First-principles data

We ran r2SCAN's bands fitted to HSE06's (with spin-orbit coupling) on AlBi₂Se₄Br (#12) and found that its E$_{CBM}$ − E$_{VBM}$ of the bands used (HSE06+SOC) is 1.56 eV.

When C$_{4}$H$_{13}$NO$_{6}$P$_{2}$Zn (#2) is calculated with r2SCAN+rVV10, the effective electron mass at 25° to the a* axis is 0.68 m₀, the effective mass m$_{n}$* for electrons 7° away from [10$\bar{1}$] is 0.89 m₀ and the electron effective mass at 4° from the b axis is 6.4 m₀.

We ran SevenNet-0 (machine-learned potential) on Ga2Al3O8 (C2/m) and found that its lowest q = 0 optical phonon frequency ν$_{opt}$ (minus sign if imaginary) is 142.8 1/cm.

We ran DFT (r2SCAN) on Pd$_{2}$P$_{2}$O$_{7}$ (#15) and found that its effective electron mass at 36° to the a* axis is 0.94 m₀, its electron effective mass along the b axis is 1.8 m₀ and its electron effective mass at 36° from the c axis is 2.5 m₀.

We ran DFT (r2SCAN) on strontium bismuth niobium oxide (SrBiNbO$_{5}$) (#14) and found that its density is 5.97 g/cm^3, its formation energy with respect to competing phases is 44 meV per atom and its atomization energy per atom is 5.65 eV per atom.

We ran DFT (r2SCAN) on barium silver aluminum germanide (Ba$_{2}$AgAl$_{4}$Ge$_{3}$) (#115) and found that its wavelength of the reflectance dip is 630 nm and its dip reflectivity R$_{dip}$ is 51 %.

When the (11$\bar{2}$0) face of indium aluminum phosphide (In$_{3}$AlP$_{4}$) (#166) (9.5 Å film) is calculated with r2SCAN+D4, the N(E) within ~0.2 eV of E$_{F}$ is 0.257 states/eV per atom.

When an Y$_{2}$In/GaN(0001) Schottky junction is calculated with r2SCAN with HSE06 band edges (remark: this method failed its lab check), the n-SBH is 0.90 eV and the p-SBH is 2.25 eV.

When a nitrogen self-interstitial (N$_\text{i}$) in a-Hf$_{2}$Si$_{2}$N$_{2}$O$_{5}$ (mean over sites, Fermi level at the valence band's top, against N2 molecules) is calculated with DFT (r2SCAN) (remark: the same calculation in HSE06 failed its lab check in oxides; a learned potential made the glass), the ΔH$_{f}$ of the defect, charge state +1 is 1.00 eV, the ΔH$_{f}$ of the defect, charge state 0 is 2.22 eV, the ΔH$_{f}$ of the defect, charge state -1 is 3.75 eV, the ΔH$_{f}$ of the defect, charge state -2 is 5.69 eV and the ΔH$_{f}$ of the defect, charge state -3 is 6.99 eV.

When CoAuAgIn$_{2}$ intermetallic (#156) is calculated with HISS (remark: doubtful: the cell isn't fully relaxed), the N(E) within ~0.2 eV of E$_{F}$ is 0.345 states/eV per atom, the spin polarization near the Fermi level is -38.40 % and the highest spin magnetic moment among all atomic sites is 2.402 μB.

When C16 Zr2Ni (I4/mcm) is calculated with BEEF-vdW, the formation energy per atom is -0.3 eV per atom. As measured, it has a formation enthalpy of -0.323 eV per atom (by direct synthesis calorimetry).

We ran r2SCAN+rVV10 with dielectric-dependent hybrid r2SCAN band edges on tetragonal ZnSiAs$_{2}$(100)/cubic ZnS(100), lattice match 2 (remark: not checked against measurements) and found that its VBM of the film relative to the substrate is 1.44 eV and its CBM of the film relative to the substrate is -0.74 eV.